{"compound": "Ag5MnBr12", "space_group": "C2/m", "method": "r²SCAN+rVV10", "mean atoms-in-molecules (AIM) charge on Ag [e]": 0.64, "mean atoms-in-molecules (AIM) charge on Mn [e]": 1.40, "mean atoms-in-molecules (AIM) charge on Br [e]": -0.38}
{"compound": "YbPt4Hg", "space_group": "F-43m", "method": "DFT (r2SCAN)", "position of the reflectivity dip [nm]": 700, "R_min at the reflectivity dip [%]": 50}
{"compound": "ZrCu2As2", "space_group": "P-3m1", "method": "DFT (r2SCAN)", "remark": "metallic, and in good metals electrons carry most of the heat", "Pugh's ratio B/G": 2.74, "longitudinal sound velocity [km s⁻¹]": 4.97, "shear wave velocity [km s⁻¹]": 2.46, "mean sound velocity v_m [km s⁻¹]": 2.76, "Debye temperature θ_D [K]": 319, "glass limit of κ_lat [W/(m·K)]": 0.83}
{"compound": "Cd3Se2Te", "space_group": "I-4m2", "method": "Stillinger-Weber (force field)", "modulus of rigidity (Hill average) [GPa]": 25.98, "Young's modulus (Voigt–Reuss–Hill average) [GPa]": 66.20, "elastic modulus C11 [GPa]": 83.40, "elastic modulus C12 [GPa]": 26.17, "elastic modulus C13 [GPa]": 35.61, "elastic modulus C33 [GPa]": 78.00}
{"compound": "Sr7Mn4O15", "space_group": "P21/c", "system": "at 600 K", "method": "r²SCAN+U", "median mean free path of heat carriers [nm]": 6.6, "v_median of heat-carrying phonons [km s⁻¹]": 2.9, "κ-weighted median phonon relaxation time [ps]": 2.3}
{"compound": "La2Ti2SiO9", "space_group": "C2/m", "method": "DFT (r2SCAN)", "effective mass of electrons along the crystallographic b axis [m0]": 0.84}
{"compound": "Na2WF6", "space_group": "Immm", "method": "r²SCAN+SOC", "DOS near E_F (about ±0.2 eV) [states/eV per atom]": 0.924}
{"compound": "K3NaMoWO8", "space_group": "P3m1", "system": "-0.5% uniaxial strain along [11-20]", "method": "MACE-MPA-0 (machine-learned potential)", "remark": "doubtful: the cells may differ in a second way, such as a distortion that only some of them made, so their differences needn't come from the stated change", "strain energy [meV per atom]": -0.168, "σ (uniaxial, tension positive) [GPa]": -0.074}
{"compound": "NiCuZn6", "space_group": "I4/mmm", "method": "DFT (r2SCAN)", "distance between the nearest copper and zinc atoms [Å]": 2.50, "distance between the nearest nickel and zinc atoms [Å]": 2.50, "d_NN(Zn–Zn) [Å]": 2.60}
{"compound": "Cu3NbTe3Se", "space_group": "R3m", "method": "r²SCAN and r²SCAN+rVV10", "remark": "signs depend on the cell's orientation", "Pockels coefficient r22 [pm/V]": -1.52, "Pockels coefficient r33 [pm/V]": 0.60, "Pockels coefficient r51 [pm/V]": -0.48, "Pockels coefficient r13 [pm/V]": -0.20}
{"compound": "CaHf2Ir3", "space_group": "P4/mmm", "method": "DFT (r2SCAN)", "enthalpy of formation [eV per atom]": -0.87}
{"compound": "Heusler Rh2MnSn", "method": "DFT (r2SCAN)", "average volume per atom [Å^3/atom]": 15.3, "measured": "volume = 15.27 Å³/atom (diffraction)"}
{"compound": "BiGaTeO6", "space_group": "P312", "system": "Cr on Ga's site", "method": "r²SCAN with HSE06 band edges", "remark": "further charges may be stable", "PL FWHM (300 K, electron capture, initial charge +1) [eV]": 0.65}
{"compound": "Fe4Pd4Pt", "space_group": "I4/mmm", "method": "DFT (r2SCAN)", "site-resolved magnetic moment (Fe) [μB]": 3.30, "site-resolved magnetic moment (Pd) [μB]": 0.37, "site-resolved magnetic moment (Pt) [μB]": 0.42}
{"compound": "Ti6CuP2", "space_group": "P-62m", "method": "PBEsol+DMFT", "computed bandgap energy [eV]": 0.00}
{"compound": "Fe8Co", "space_group": "I4/mmm", "method": "DFT (r2SCAN)", "mean atoms-in-molecules (AIM) charge on Fe [e]": 0.03, "mean atoms-in-molecules (AIM) charge on Co [e]": -0.27}